formula & symmetry & experiment & theory & remark & result \\
\hline
Sr3MoN4 & C2/c & - & HSE & - & calculated smallest direct band-gap energy E_g,dir 3.04 eV; theoretical density 4.60 g cm⁻³; ΔE vs. competing phases -67 meV per atom \\
ErMnSi & Pnma & - & r²SCAN & - & formation enthalpy -0.68 eV atom⁻¹ \\
lead(II) oxide & P6_3mc & PbO (P4/nmm): smallest direct gap 2.84 eV (300 K, optical absorption) & LC-ωPBE & - & calculated minimum vertical band gap 6.693 eV \\
glassy 53.8In2O3-46.2HfO2 (mol%) & - & - & r²SCAN with HSE06's shift & a learned potential made the glass & n (λ = 633 nm) 2.078 \\